| crystal | symmetry | system | functional | result | observed |
|---|---|---|---|---|---|
| MnWO₄ (manganese tungstate) | P2₁/c | - | r2SCAN+U | bulk elastic modulus 160 GPa | MnWO4 (P2/c): bulk modulus = 131 GPa (single crystal, high-pressure single-crystal diffraction of Macavei and Schulz) |
| Ag₃N₅O₆ | Cmc2₁ | electron carriers | r2SCAN + spin-orbit coupling | maximum PF/τ at 300 K 11 ×10¹⁰ W/(m K² s); maximum PF/τ at 600 K 23 ×10¹⁰ W/(m K² s); maximum PF/τ at 900 K 25 ×10¹⁰ W/(m K² s) | - |
| HfO₂ (hafnium oxide) | Pca2₁ | C interstitial defect | r2SCAN with HSE06 band edges | (+4/+2) CTL above the VBM 2.44 eV; (+4/+2) CTL below the CBM 3.65 eV; (+2/+1) CTL above the VBM 3.06 eV; (+2/+1) CTL below the CBM 3.02 eV; (+1/0) CTL above the VBM 3.22 eV; (+1/0) CTL below the CBM 2.87 eV | - |
| Ga12O17 | C2/m | - | r²SCAN | shear modulus 76 GPa; Young's modulus 198 GPa | - |